Computed values

| compound | space group | system | theory | remark | result | lab value |
|---|---|---|---|---|---|---|
| BaSrPdAl | R3m | - | r2SCAN+rVV10 | - | net magnetization 0.048 T; DOS spin polarization at E_F -30 % | - |
| double perovskite NbO₆ScSr₂ | P2₁/c | conduction-band electrons | HSE06 + SOC | - | Seebeck coefficient at 300 K and a carrier concentration of 1e+18 cm⁻³ -575 μV K⁻¹; Seebeck coefficient at 300 K and a carrier concentration of 1e+19 cm⁻³ -383 μV K⁻¹; Seebeck coefficient at 300 K and a carrier concentration of 1e+20 cm⁻³ -222 μV K⁻¹; Seebeck coefficient at 300 K and a carrier concentration of 1e+21 cm⁻³ -92 μV K⁻¹ | - |
| F₂O₆P₂Ti | P-3 | - | LDA | - | lowest zone-center optical phonon frequency (negative if imaginary) 98.14 cm⁻¹ | - |
| Cl₁₀MgO₆P₄ | P-1 | - | r2SCAN+rVV10 | - | cell volume per atom 22 Å³ per atom | volume = 23.18 Å³/atom (diffraction) |
| Ag₄CdS₇Si₂ | Cc | Cd-site vacancy, under the most favorable growth conditions for the defect | r2SCAN with HSE06 band edges | further charges may be stable | formation energy with the Fermi level at midgap 0.11 eV | - |
| CuO₇Pt₂V | P-1 | - | r2SCAN+U | - | magnetization M 0.0 μ_B/atom | - |
| Rb2MnO3 | Cmcm | - | r2SCAN+U | - | ⟨q_Bader⟩(Rb) 0.84 e; ⟨q_Bader⟩(Mn) 1.89 e; ⟨q_Bader⟩(O) -1.19 e | - |
| BeF₆Li₂Na | C2/c | - | HSE06 | - | largest sphere-integrated F moment magnitude 0.48 μB | - |
| PdNiSn4 | P4/mmm | +0.75% uniaxial strain along [001] | SOGGA | - | cell volume per atom 21 Å³ per atom | - |
| Ca₄N₄Si | P2₁/c | conduction-band electrons | r2SCAN + SOC | - | Seebeck coefficient at 600 K and a carrier concentration of 1e+18 cm⁻³ -511 μV K⁻¹; Seebeck coefficient at 600 K and a carrier concentration of 1e+19 cm⁻³ -316 μV K⁻¹; Seebeck coefficient at 600 K and a carrier concentration of 1e+20 cm⁻³ -141 μV K⁻¹ | - |
| As in place of Si at the interface of TiN(001) on Si(001) | - | 1.35×10¹⁴ per cm² | r²SCAN | an idealized interface; this method failed its lab check | electron barrier change due to interface doping, Φ_Bn(doped) − Φ_Bn(clean) -0.24 eV | - |
| Br₂ISc | C2/m | - | HSE06 | - | calculated minimum direct band gap 3.75 eV; bandgap calculated with spin–orbit coupling (SOC) 3.24 eV; calculated lowest direct energy gap with spin–orbit effects 3.57 eV | - |
| BaV2O6 | C2/m | - | the Bethe-Salpeter equation (on r2SCAN's bands) | - | Bethe-Salpeter binding energy E_b of the first singlet exciton 1.958 eV; splitting between the lowest singlet and the lowest bright exciton 197 meV; E(first non-dark singlet) − E(S_1) 10 meV; total oscillator strength of the lowest bright exciton 0.20 per nm³; oscillator strength of the first bright exciton along its strongest polarization direction 0.6 per nm³; exciton singlet–triplet splitting 174.0 meV | - |
| Ni₅Sc₆ | Immm | - | r²SCAN | - | bulk resistivity times mean free path along the axis where the product is largest 27.5 ×10⁻¹⁶ Ω m² | - |
| Ba₂FeO₆Zn | Fm-3m | - | r2SCAN+U | - | principal component of the electric field gradient at the barium site 0.00 ×10²¹ V/m²; principal component of the electric field gradient at the zinc site 0.00 ×10²¹ V/m²; principal component of the electric field gradient at the iron site 0.00 ×10²¹ V/m²; principal component of the electric field gradient at the oxygen site 11.4 ×10²¹ V/m²; EFG asymmetry (O) 0.00; magnitude of the O quadrupole coupling constant 7.08 MHz | - |
| BeHgGe2N4 | C222 | - | PET-MAD-S 1.6 (machine-learned potential) | - | lowest zone-center optical phonon frequency (negative if imaginary) -75.82 cm⁻¹ | - |
| RbNaNpCl6 | P-31c | - | r2SCAN+U | - | per-atom electron population of the occupied Rb(4p) states 6.0; centre of gravity of the occupied Rb 4p states with respect to the top of the valence band -8.70 eV; per-atom electron population of the occupied Np(6d) states 2.1; per-atom electron population of the occupied Np(5f) states 3.8; centre of gravity of the occupied Np 5f states with respect to the top of the valence band -0.71 eV; per-atom electron population of the occupied Cl(3p) states 5.4 | - |
| ordered AgInSe₁.₅S₀.₅ | C2 | Se-site vacancy, 4c site (0.24, 0.24, 0.24) | r2SCAN+rVV10 with HSE06 band edges | - | (+2/0) defect level above the top of the valence band 0.12 eV; (+2/0) defect level below the bottom of the conduction band 1.04 eV | - |
| Ge₂LaMg₆ | P4/mmm | - | r²SCAN | - | unscreened Drude plasma energy 3.98 eV; lowest principal unscreened plasma frequency 3.82 eV; lowest volume plasmon energy E_p 12.62 eV; plasmonic figure of merit −ε′/ε″ at 633 nm 0.36; opaque-surface solar absorptance α_sol 32 %; visible transmittance T_vis at a film thickness of 10 nm 17 % | - |
| orthorhombic CrO₃Sm | - | - | PBE0 | - | ΔH_f -3.1 eV/atom | - |
| Li₅O₄Tl | P4₂/nmc | - | r2SCAN shifted to the HSE06 gap | - | refractive index perpendicular to the c axis at 589 nm 1.96; n_c(589 nm) 1.95 | - |
| Bi₄GeSTe₆ | P-3m1 | - | r2SCAN+rVV10 | without LO-TO splitting | ω_max(Γ) 214 cm⁻¹ | - |
| MgNa₄O₆Te | C2 | Sb substituting for Te | HSE06 | further charges may be stable | (+1/0) defect level above the top of the valence band 0.80 eV; donor ionization energy (+1/0) 3.80 eV; acceptor ionization energy (0/-1) 1.34 eV; (0/-1) defect level below the bottom of the conduction band 3.26 eV | - |
| Ba₂CaO₆Pd₃ | Fmmm | O interstitial, under the most favorable growth conditions for the defect | r2SCAN with HSE06 band edges | - | formation energy at the VBM for charge state -1 2.81 eV; formation energy at the VBM for charge state -2 4.61 eV | - |